First-principles data

Calculations on SrI2-type calcium dichloride with r²SCAN yield a r2SCAN electronic dielectric constant of 2.93.
Calculations on Cr3Se4 (#148) with r²SCAN yield a density of states within about 0.4 eV of the Fermi energy of 0.692 states/eV per atom.
Calculations on MgAu2SiSSe3 (#8) with HSE yield a theoretical lowest direct band-gap energy E_dir of 1.465 eV.
Calculations on TlCrBrCl2 (#123) with r2SCAN+U+rVV10 yield a Vzz at the Tl nucleus of 5.10 ×10²¹ V/m², an asymmetry parameter of the electric field gradient at Tl of 0.00, a Vzz at the Br nucleus of 20.1 ×10²¹ V/m², an asymmetry parameter of the electric field gradient at Br of 0.00, an abs(CQ) for Br of 150 MHz and a highest-frequency Br NQR line of 75.0 MHz.
Calculations on AgCuIn2Te2Se2 (C2) with r2SCAN + SOC yield an Eg (r2SCAN+SOC) of 0.14 eV.
With r²SCAN, we obtain for Ta3Sb on c-BN(001) an interfacial energy per unit area (γ_int) of 3.43 J m⁻².
Calculations on the F_{O}–Mg_{Si} complex in quartz (silicon(IV) oxide) (#154) with HSE (remark: the host may rearrange around F_O–Mg_Si(+2); the host may rearrange around Mg_Si(+1); a lower state of Mg_Si(+1) may be missing) yield a pairing energy for p-type limit, EF = Ev (positive if bound) of 1.47 eV.
With r2SCAN's bands fitted to HSE06's (with spin-orbit coupling), we obtain for MgBeSn2P4 (I-4) a band-gap energy of the bands employed, from HSE06 with spin-orbit coupling (SOC) of 1.87 eV.
Calculations on Ti2WCo (P4/mmm) with r²SCAN yield an average QTAIM atomic volume of Ti of 10.0 Å³, an average QTAIM atomic volume of W of 21.4 Å³ and an average QTAIM atomic volume of Co of 17.2 Å³.
With B3LYP, we obtain for half-Heusler DyNiSb an a-axis length of 6.399 Å. As measured, it has a = 6.298 Å (powder).
Calculations on Y3Au2Si4 (#12) with r²SCAN yield an unscreened free-electron (Drude) plasma energy of 3.44 eV, a minimum principal-axis bare plasma energy ħω_p,min of 2.99 eV, a lowest volume plasmon energy Ep of 15.30 eV, a fraction of incident sunlight absorbed by an opaque specimen of 49 %, a visible light transmittance of a 10 nm film of 28 % and a spectral width of the indefinite-permittivity range of 0.00 eV.
Calculations on Zr2CoRu5B2 (#127) with r²SCAN yield a nearest-neighbour Ru–B distance of 2.20 Å, a nearest-neighbour Co–Ru distance of 2.59 Å and a nearest-neighbour Zr–B distance of 2.62 Å.